Simulation summary

Compound, Symmetry, System, Functional, Bulk modulus [GPa], experimental value
B27 titanium monosilicide, -, -, PET-OMAD-S (machine-learned potential), 145, -
trigonal C2MoW, P-3m1, -, PBEsol, 382, "Mo0.5W0.5C (alloy, P-6m2): bulk modulus = 399.9 GPa (in situ high-pressure XRD)"
hexagonal BHfNi4, P6/mmm, -, r²SCAN, 220, -
3C-silicon carbide, F-43m, -, PET-OMAD-S (machine-learned potential), 213, "bulk modulus = 211 GPa (B3, derived from elastic constants)"
tetragonal AsBIn2P2, I-4m2, -, PBEsol, 80, -
trigonal BiMgO6PdRb, P312, -, r²SCAN+rVV10, 56, -
cubic Mo2NbTi, Fm-3m, -, PBEsol, 207, -
cubic GeIr, P213, -, r²SCAN, 128, -
MoSi2-type PdTi2, I4/mmm, -, r²SCAN, 152, -
orthorhombic ReTcZr, Imma, -, r²SCAN, 245, -
orthorhombic Ba2F6Mg, Cmce, -, r²SCAN, 69, -
HfMoN, P3m1, -, PBEsol, 239, -
LiAlGeO4, I-4, -, PBEsol, 60, -
SnGe3O8, Immm, -, PBEsol, 214, -
PtCu2Al, P-3m1, -, PET-MAD-S 1.6 (machine-learned potential), 150, -
rhombohedral ClO3Rb, R3m, -, PBEsol, 15, -
tetragonal Pb2SSe, P4/mmm, -, PBEsol, 56, -
cubic Mg3Te4Zn, P-43m, -, PBEsol, 40, -
tetragonal Al2CuIr, P4/mmm, -, LDA, 192, -
CeW2B6, Immm, -, r²SCAN, 261, -
titanium nitride, -, -, PBEsol, 300, bulk modulus = 292 GPa
damiaoite (In2Pt), -, -, PBEsol, 108, -
fluorite-type SnO2, Fm-3m, on the lattice of ZrO2, PET-OMat-S (machine-learned potential), 207, "unstrained SnO2 (rutile, P42/mnm): bulk modulus = 212.31 GPa (298 K, adiabatic, Hill average from single-crystal constants, ultrasonic pulse)"
monoclinic B2BeNa2O5, C2/c, -, r²SCAN+rVV10, 69, -